Computed values

Compound, Space group, System, Functional, V/N [Å³/atom], lab value
C₂₀H₂₀MnN₆O₁₀, P-1, -, r2SCAN+rVV10, 9, -
NaBa₂Al₂H₁₁, I4/mmm, -, r2SCAN meta-GGA, 14, -
TaNi₃, Pmmn, -, HISS, 12, volume 12.34 Å³/atom (diffraction)
Ti₄NiAg, P4/mmm, +2% biaxial strain in the (110) plane, HSEsol, 16, -
MnPt₅, Cmmm, -, MACE-MPA-0 (machine-learned potential), 15, -
Tm₄N₂S₃, C2/m, -, r2SCAN meta-GGA, 20, -
MgGa₂GeN₄, I-42m, -, r2SCAN meta-GGA, 12, -
KLaTe₂, R-3m, -, PET-MAD-S 1.6 (machine-learned potential), 39, volume 38.36 Å³/atom (diffraction)
LaAgAl, C2/m, -, r2SCAN meta-GGA, 24, -
MgPb₂Bi₂, Cmc2₁, -, r2SCAN+rVV10, 32, -
InGa₂P₂As, I-4m2, at 1.5 GPa, r2SCAN meta-GGA, 22, -
AcH₃F₆, R3m, -, r2SCAN meta-GGA, 14, -
RhPt2Au, R-3m, -, r2SCAN meta-GGA, 16, -
Au₄SnSb₂, C2/c, -, r2SCAN meta-GGA, 22, -
VPt₃Se₄Te₄, P3m1, spins alternating (0001) planes, r2SCAN+D3(BJ), 23, -
HfV₃S₆, R-3, -, DFT (PBEsol), 18, -
SrPd₂SbAs, P4/nmm, -, r2SCAN meta-GGA, 22, -
BaLi₄Bi₂, R-3m, -, PET-OMat-S (machine-learned potential), 26, -
Zr3PdPt2In2Ga, Amm2, -, r2SCAN meta-GGA, 19, -
GaI, C2/m, -, r2SCAN+D3(BJ), 37, -
Ba₂Mg₂As₂O, I4/mmm, -, r2SCAN meta-GGA, 24, -
Ca3Ag2In, P4/mmm, -, r2SCAN meta-GGA, 26, -
Cu₃PdCl₈, C2/m, -, r2SCAN+U+rVV10, 22, -
NdHI₂, P6₃/mmc, -, rVV10, 29, -